Simulation summary

Formula; Symmetry; Case; Method; Remark; Result; experiment
InGa4P2As3; R3m; +2.4% biaxial strain in the (0001) plane; MACE-MPA-0 (machine-learned potential); -; minimum optical phonon frequency ω_min at the Γ point (imaginary modes negative) 40.23 cm-1; -
KGaP4O12; C2/m, #12; at 300 K; DFT-r2SCAN; -; CV per unit volume 1.82 MJ/(m³ K); -
scandium indium oxide Sc9In3O2; P-3m1, #164; -; DFT-r2SCAN; -; "shear modulus μ 55.6 GPa; Young's modulus 138 GPa; Poisson ratio 0.24; ρ_calc 4.84 g/cc; B 88.4 GPa; universal anisotropy 0.35"; -
LiPN2; P4_32_12, #96; -; DFT-r2SCAN; -; "electron density-of-states effective mass 1.0 m0; effective density of states for electrons at T = 300 K 2.6e+19 cm^-3; energy separation between the two lowest conduction bands 0.24 eV; effective mass of a hole (m*h) 1.1 m0; valence-band density-of-states effective mass 1.0 m0; Nv at 300 K 2.7e+19 cm^-3"; -
Sr4Pt3Ge; Pmm2; -; DFT-r2SCAN; -; compression modulus 48 GPa; -
Sn2O(CN2); Pccn; Sb on Sn's site, in equilibrium with the phases into which the crystal would decompose; r2SCAN with HSE06 band edges; further charges may be stable; "E_f(q = -1, EF = E_VBM) 2.85 eV; E_f(q = -2, EF = E_VBM) 4.32 eV; E_f(q = -3, EF = E_VBM) 5.70 eV"; -
NiInO3; Pnma; -; r2SCAN+U; -; magnetic moment per atom 0.20 Bohr magnetons per atom; -
(NH4)4(HTeOF3)(HTeSO5F3)(SO4); P1, #1; -; r2SCAN+rVV10; -; calculated band gap Eg 5.07 eV; -
wurtzite HgTe; -; -; Stillinger-Weber (force field); -; "G_VRH 14.44 GPa; VRH Young's modulus 38.89 GPa; elastic stiffness constant C11 62.67 GPa; elastic stiffness constant C12 33.65 GPa; elastic stiffness constant C13 30.61 GPa; elastic stiffness constant C33 65.70 GPa"; HgTe (F-43m): shear modulus = 14.7 GPa, Young's modulus = 39.4 GPa (290 K, Hill average from single-crystal stiffnesses)
CsNiAsF6; C2, #5; -; r2SCAN+U; -; magnetization 0.14 T; -
Bi2OSe2; Cmc2_1, #36; -; DFT-r2SCAN; -; "minimum optical phonon frequency ω_min at the Γ point (imaginary modes negative) 25.34 cm-1; Tr(κL)/3 at 300 K 0.747 W/m·K; isotopically pure lattice thermal conductivity κ_pure at 300 K, averaged over x, y and z 0.748 W/m·K"; -
Ge(110) (Fd-3m) covered by Li2Se(110) (Fm-3m), coincidence cell 2; -; -; r2SCAN+rVV10 with HSE06 band edges; -; "VBO (Li2Se − Ge) -2.42 eV; CBO (Li2Se − Ge) 0.583 eV"; -
In4TeSe2; Pnnm, #58; -; r2SCAN+rVV10; -; "κph,a (300 K, r2SCAN BTE) 0.54 W/m·K; lattice thermal conductivity along the b axis at 300 K (BTE, r2SCAN) 0.71 W/m·K; lattice contribution to the c-axis thermal conductivity at 300 K from Boltzmann transport theory at the r2SCAN level 1.20 W/m·K; phonon mean free path at 50% cumulative lattice thermal conductivity at 300 K (BTE, r2SCAN) 22.3 nm; lattice contribution to the thermal conductivity at 300 K (directional average, single isotope per element, r2SCAN + BTE) 0.82 W/m·K; four-phonon scattering fraction for heat-carrying modes at 300 K from the Boltzmann transport equation with r2SCAN 15.2 %"; -
BaBiSe2F; P4/nmm, #129; +1% uniaxial strain along [110]; GW (G₀W₀@r2SCAN); -; calculated lowest direct bandgap 1.131 eV; -
lanthanum sulfide La2S3; P-4m2, #115; -; r2SCAN+rVV10; -; magnetic moment per atom 0.00 Bohr magnetons per atom; -
lanthanum niobium oxide La3NbO7; Pnma, #62; -; MACE-MPA-0+D3(BJ) (machine-learned potential); -; compression modulus 107 GPa; -
silver bismuth sulfide AgBiS2; Pnma, #62; -; DFT-r2SCAN; -; E_form -0.30 eV atom⁻¹; AgBiS2 (phase not stated): formation enthalpy = -118.6 kJ/mol (298 K, EMF)
Ba2B12H12; Fm-3; -; DFT-r2SCAN; -; "reflectance trough wavelength 430 nm; reflectivity at the dip 3 %"; -
glassy Y40O60; -; Gd replacing Y, mean over sites; DFT-HSE06; "this method missed its lab check; a learned potential made the glass; only 1 of 6 sites gave a value"; "vertical defect level above Ev, charge state -1 to 0 3.99 eV; vertical defect level below Ec, charge state -1 to 0 1.41 eV"; -
strontium lead manganese oxide Sr2PbMnO6; P2_1/c, #14; -; r2SCAN+U; -; "number of 6s electrons per lead atom in filled states 0.9; occupied Pb 6s band centre relative to the VBM -7.27 eV; number of 6p electrons per lead atom in filled states 0.9; occupied Pb 6p band centre relative to the VBM -3.52 eV; number of 3d electrons per manganese atom in filled states 4.8; occupied Mn 3d band centre relative to the VBM -3.45 eV"; -
Ca2FeRhO6; P-1; -; r2SCAN+U; -; density of states at the Fermi level 0.32 per eV per atom; -
LiCl(100) (Fm-3m) on an InTaO4(110) (P2/c) substrate; -; -; r2SCAN+rVV10; -; "work of separation per unit area 0.459 J m⁻²; shortest distance across the interface 1.85 Å; interface dipole (ID) 0.211 eV"; -
sodium calcium yttrium fluoride NaCaYF6; P3, #143; neutral F vacancy defect (next to 1 Ca, 8 F, 1 Na and 2 Y), 27-atom cell, from the pure elements; DFT-HSE06; -; formation energy 6.76 eV; -
C12H10Cl2CsN2O4; P-1; -; r2SCAN+rVV10 shifted to the HSE06 gap; -; "calculated offset of the absorption onset above the band gap 0.01 eV; threshold energy for direct absorption of 10 per micrometer 0.78 eV; direct contribution to the absorption coefficient at 589 nm 0.059 per μm; ideal solar cell efficiency for a 0.5 μm thick absorber with direct absorption only 17.0 %"; -